First-principles data

compound & symmetry & case & method & remark & result & measured \\
\hline
ordered Zr₁.₅Ti₀.₅Rh & P4mm & - & r2SCAN meta-GGA & - & plasma energy ħω_p 3.62 eV; Fermi velocity vF (rms) 3.63 ×10⁵ m/s; ρ0λ product 14.9 ×10⁻¹⁶ Ω m²; plasma frequency along the direction where it is lowest 2.98 eV; plasma frequency along the direction where it is highest 3.90 eV; figure of merit ρλ along the optimal transport axis 13.0 ×10⁻¹⁶ Ω m² & - \\
SbPTe₃ & C2/m & - & r2SCAN+D3(BJ) & - & average distance from the P site to its 5 nearest neighbors 2.860 Å & - \\
ordered BaZr₀.₅Ti₀.₅O₃ & P4mm & superlattice with a 2 + 2 repeat & DFT-LDA & doubtful & hole effective mass mh* harmonically averaged over directions 1.372 m₀ & - \\
TiCoPt₂ intermetallic & P4/mmm & - & r2SCAN meta-GGA & - & bulk modulus 228 GPa & - \\
cesium neptunium bromide CsNpBr₆ & C2/c & - & r2SCAN+rVV10 & - & energy above hull (E_hull) 26 meV per atom; cohesive energy 3.39 eV per atom; crystal density 4.96 g/cm³; E_form (SOC) -1.578 eV per atom & - \\
VNi₁₅In₄ intermetallic & P4/mmm & - & r2SCAN meta-GGA & - & plasma energy ħω_p 2.65 eV; Fermi velocity vF (rms) 2.42 ×10⁵ m/s; ρ0λ product 21.3 ×10⁻¹⁶ Ω m²; plasma frequency along the direction where it is lowest 1.86 eV; plasma frequency along the direction where it is highest 2.96 eV; figure of merit ρλ along the optimal transport axis 17.2 ×10⁻¹⁶ Ω m² & - \\
calcium nickel silver silicide CaNiAgSi₂ & F222 & - & HSE06 hybrid DFT & - & volume 17.1 Å³ per atom & - \\
Pt₂Cu₅Ag intermetallic & I4/mmm & - & r2SCAN meta-GGA & - & ΔEf -0.08 eV per atom & - \\
Sc3AlSi2 & Immm & +2.25% shear strain between [100] and [010] & SevenNet-0 (machine-learned potential) & - & lowest zone-center optical phonon frequency (negative if imaginary) 105.0 cm-1 & - \\
Ba₂RuPdGa₆ intermetallic & R-3m & - & r2SCAN meta-GGA & - & Ba 5p electron count per atom (filled states) 5.9; DOS-weighted average of E − EF over occupied Ba 5p states -13.91 eV; Ru 4d electron count per atom (filled states) 7.6; DOS-weighted average of E − EF over occupied Ru 4d states -2.52 eV; Pd 4d electron count per atom (filled states) 9.3; DOS-weighted average of E − EF over occupied Pd 4d states -3.73 eV & - \\
lithium beryllium nitride LiBeN & P2₁/c & Gd_Li defect & r2SCAN with HSE06 band edges & further charges may be stable & unpaired electron count excluding 4f shells at charge +2 0.00; unpaired electron count excluding 4f shells at charge +1 1 & - \\
Ru2TiSi & Fm-3m & - & optB88-vdW & - & calculated bandgap energy 0.00 eV & band gap 0.24 eV (polycrystal) \\
Zr₃In on a Si(111) substrate & - & - & r2SCAN meta-GGA & - & interfacial energy γ -0.49 J m⁻² & - \\
α-calcium fluoride & - & Tb_Ca defect, growth conditions most conducive to defect formation & r2SCAN with HSE06 band edges & further charges may be stable & defect formation energy at the valence band maximum (q = +1) -7.32 eV; defect formation energy at the valence band maximum (q = -1) 10.70 eV & - \\
rhombohedral Ba₃Nb₂O₈(0001)/cubic ZnGa₂O₄(111) & - & - & r2SCAN+rVV10 & - & work per unit area to separate the interface into two free surfaces 2.19 J m⁻²; minimum distance across the interface d_min 1.92 Å; interface dipole potential -2.40 eV & - \\
IrS₂ (iridium disulfide) & Pnma & - & vdW-DF3-opt2 & - & volume 16.8 Å³ per atom & volume 16.54 Å³/atom (diffraction) \\
Ta₆VPt intermetallic & Pm-3 & (100)-oriented surface, terminated by Ta over Ta₂V and, on the other side, terminated by Ta₂Pt over Ta & r2SCAN meta-GGA & - & average surface formation energy 2.83 J m⁻²; mean direction-averaged surface stress (tensile positive) 2.5 N/m & - \\
H₅As₃O₁₀ (triarsenic acid) & P-1 & (01-1)-oriented surface & r2SCAN+rVV10 & - & surface ionization potential (IP) 7.81 eV & - \\
cesium indium chloride CsInCl₂ & C2/m & - & r2SCAN+rVV10 & - & EFG Vzz (Cs) 3.09 ×10²¹ V/m²; asymmetry parameter η of the Cs EFG tensor 0.05; magnitude of CQ(Cs) 0.257 MHz; position of the highest-frequency peak in the cesium NQR spectrum 0.055 MHz; EFG Vzz (In) -12.0 ×10²¹ V/m²; asymmetry parameter η of the In EFG tensor 0.41 & - \\
strontium magnesium silicide SrMgSi & Pnma & v_Sr⁰ defect, Sr-rich chemical potentials & r2SCAN meta-GGA & - & E_f (unrelaxed) 2.86 eV; ΔM_tot 0.0 μ_B & - \\
La5Ni2As & P21/c & - & r2SCAN meta-GGA & - & total magnetic moment per atom 0.00 Bohr magnetons per atom & - \\
Sr2Mg5As3N2 & I4/mmm & - & r2SCAN meta-GGA & - & elastic stiffness C11 134 GPa; elastic stiffness C12 55.7 GPa; elastic stiffness C13 31.4 GPa; elastic stiffness C33 114 GPa; elastic stiffness C44 41.3 GPa; elastic stiffness C66 70.8 GPa & - \\
SbO(AsO4) & P212121 & Sb on As's site & r2SCAN with HSE06 band edges & - & (+1/0) thermodynamic transition level above the valence band edge 1.02 eV; donor ionization energy (+1/0) 2.95 eV & - \\
FeMoCoPt intermetallic & P4/mmm & superlattice with a 2 + 2 repeat & PET-OMat-S (machine-learned potential) & - & isotropic shear modulus μ (Hill approximation) 87.13 GPa; Young's modulus (Voigt–Reuss–Hill average) 227.6 GPa; Poisson's ratio νH in the Hill approximation 0.306; polycrystalline longitudinal elastic wave velocity vl 4.992 km s⁻¹; vt (polycrystal) 2.638 km s⁻¹; Debye temperature (elastic) 369.1 K & - \\